Simulation summary

We ran HSE06 on RhIn2 (P4/mmm) and found that its density of states within about 0.2 eV of the Fermi level is 0.365 states/eV per atom and its mean Fermi velocity is 9.576 10⁵ m/s. When Na2CuCrF7 (Pnma) is calculated with r2SCAN+U, the energy above hull is 6 meV/atom and the density is 3.57 g/cm³. We ran r2SCAN+rVV10 shifted to the HSE06 gap on RbBi2Br7 (P-1) and found that its refractive index at 589 nm (at 20° from a) is 2.26, its refractive index at 589 nm (at 22° from c) is 2.28 and its refractive index at 589 nm (at 29° from b) is 2.30. When HgCl2 (Pnma) (r2SCAN+rVV10 optimized structure) is calculated with G0W0 and the Bethe-Salpeter equation, for the lowest exciton, which may be dark or indirect, the calculated optical gap is 4.61 eV. In the lab, it shows an optical gap of 4.45 eV (300 K, optical absorption edge). We ran r2SCAN+D4 on Ba2In2O5 (I-42m) and found that its lowest optical phonon at the zone centre (negative if imaginary) is 97.54 cm⁻¹, its mean electronic relative permittivity is 4.140, its long-wavelength refractive index (mean over directions) is 2.035 and its birefringence (extraordinary less ordinary index) is -0.032. When 3R-MoS2 (R3m) is calculated with HSE06+D3(BJ), the formation energy is -1.08 eV/atom. In the lab, MoS2 (P63/mmc) shows a formation enthalpy of -276.01 kJ/mol (298 K). When Fr3VBr6 (R-3c) is calculated with r2SCAN+U+rVV10, the energy above hull is 48 meV/atom, the density is 4.70 g/cm³ and the formation energy with spin-orbit coupling is -1.618 eV/atom. We ran r²SCAN on Zr2GaAl3 (R-3m) and found that its unscreened plasma energy of free electrons is 1.97 eV, its lowest plasmon is 16.44 eV, its sunlight absorbed by an opaque piece is 43 %, its daylight through a 10 nm film is 18 %, its width of hyperbolic range is 0.00 eV and its mean interband ε2 from 800 to 2500 nm is 37.